First-principles data

Compound  Space group  Case  Theory  Remark  Result  experimental value
Zn4CdSe4S  Imm2, No. 44  -  r²SCAN  -  Kurtz–Perry effective second-harmonic generation coefficient d_KP 18.5 pm/V; largest nonlinear optical coefficient d with fundamental and second harmonic polarised in the same direction 25.5 pm/V; Miller's rule coefficient Δ 0.129 pm/V  -
CoTi3  Immm, No. 71  -  r²SCAN  -  formation energy per atom -0.14 eV/atom  -
W3Ta  Immm, No. 71  Ta 4f7/2 core level  HSE06  -  BE relative to E_F 21.75 eV  -
TiScO  P4/nmm, No. 129  -  r²SCAN  -  formation energy per atom -2.11 eV/atom  -
Y4Al2O9  P21/c  interstitial Y, in the growth that favours it most  r²SCAN with HSE06 band edges  -  formation energy (E_F = E_g/2) -0.68 eV  -
Hg4ZnCdSe4Te2  Cm, No. 8  under 4 GPa pressure  TASK  -  computed min. direct gap 0.590 eV  -
zinc-blende AlAs  -  complex formed by Be incorporated on the Al sublattice and Be incorporated on the Al sublattice  HSE06  -  magnetic moment (q = 0) 0 μ_B; magnetic moment (q = -1) 1 μ_B; magnetic moment (q = -2) 0 μ_B  -
Ru3Ba2O10  C2/m, No. 12  -  r²SCAN  -  phonon free energy at 50 K 63 meV per atom; phonon free energy at 100 K 61 meV per atom; phonon free energy at 200 K 50 meV per atom; phonon free energy at 298 K 32 meV per atom; phonon free energy at 600 K -61 meV per atom; phonon free energy at 1000 K -239 meV per atom  -
Sr4Y6Si6O25  P-6  -  HSE06  -  computed direct gap E_g^dir 5.09 eV; computed band gap including spin-orbit coupling 5.09 eV  -
zinc-blende BeSe  -  Cu incorporated on the Be sublattice, defect formation energy minimized over growth conditions  r²SCAN with HSE06 band edges  further charges may be stable  formation energy (E_F = E_g/2) 0.19 eV  -
ZnSeO3  Pnma, No. 62  -  r²SCAN  -  phonon free energy at 50 K 63 meV per atom; phonon free energy at 100 K 61 meV per atom; phonon free energy at 200 K 50 meV per atom; phonon free energy at 298 K 32 meV per atom; phonon free energy at 600 K -61 meV per atom; phonon free energy at 1000 K -240 meV per atom  -
PaTl2Sb2S6  C2/m, No. 12  -  r²SCAN+rVV10  -  shortest Sb–S bond length 2.73 Å; shortest Pa–S bond length 2.74 Å; shortest Tl–S bond length 3.18 Å  -
AuCuPdNi  I-4m2, No. 119  -  r²SCAN + spin-orbit coupling  -  orbital moment μ_L of Ni for b-axis magnetisation 0.069 μ_B; orbital moment μ_L of Pd for b-axis magnetisation 0.008 μ_B; orbital moment μ_L of Au for b-axis magnetisation 0.015 μ_B  -
Cu3Pd4Ni  P4/mmm, No. 123  -  r²SCAN  -  modulus of rigidity (G) 50.4 GPa; modulus of elasticity in tension 138 GPa; Poisson's ratio 0.37; ρ 10.6 g/cc; bulk modulus under hydrostatic loading 173 GPa; A_U 5.2  -
NiCo3Hf2Si4  P-4m2, No. 115  -  vdW-DF-cx  -  mean density of states in a window of roughly ±0.2 eV centred on E_F 0.688 states/eV per atom; spin polarization near E_F 3.22 %; largest single-site spin moment (m_max) 0.161 μ_B  -
Zr3Cr2Ga6  Pmmn  j: 0.85, double counting: fixed, bands: pbesol, kelvin: 600  PBEsol+DMFT at 600 K with J = 0.85 eV and a fixed double counting  -  proportion of states on the magnetic ions at the poorer edge of the DMFT band gap, defined as 0 if the gap is absent or set by a broad band 0.00 %  -
ZrCaTeO6  P-31c, No. 163  -  r²SCAN + spin-orbit coupling  -  r2SCAN band gap with spin-orbit coupling 3.84 eV  -
Co3O5B  Pbam, No. 55  -  HSE06  -  magnitude of the largest Co magnetic moment within atomic spheres 2.59 μ_B; magnitude of the largest O magnetic moment within atomic spheres 0.10 μ_B  ordered moment = 3.8 μB (for Co, the largest of four cobalt sites, at a low temperature, by neutron diffraction)
Mn10FeGe9N20  I-4  -  r²SCAN  -  abs(P(E_F)) 100 %; energy gain of the FM state over the most stable alternative spin configuration -344 meV per magnetic atom  -
Ti2MnZnO6  R3, No. 146  -  r²SCAN+U  -  maximum spin moment within an atomic sphere 4.15 μ_B  -
P6_3/mmc Ti2AlN(0001) on P-3m1 CaZn2P2(0001)  -  -  r²SCAN+rVV10  -  minimum interfacial distance 2.52 Å; potential step due to the interface dipole 0.99 eV  -
Ruddlesden–Popper Ru2Sr3O7  Ccce, No. 68  -  r²SCAN  -  normalized volume derivative of the magnetic moment, (V/M)(dM/dV) 0.07  -
Bi4Ge3O12  I-43d, No. 220  hole carriers  HSE06 + spin-orbit coupling  -  S at carrier concentration 1e+18 cm⁻³ and T = 600 K 722 uV/K; S at carrier concentration 1e+19 cm⁻³ and T = 600 K 524 uV/K; S at carrier concentration 1e+20 cm⁻³ and T = 600 K 326 uV/K; S at carrier concentration 1e+21 cm⁻³ and T = 600 K 134 uV/K  -
HgLaFrSe3  Cmcm, No. 63  -  r²SCAN+rVV10  -  average atomic basin volume of francium from Bader analysis 42.7 Å³; average atomic basin volume of lanthanum from Bader analysis 21.8 Å³; average atomic basin volume of mercury from Bader analysis 25.1 Å³; average atomic basin volume of selenium from Bader analysis 37.8 Å³  -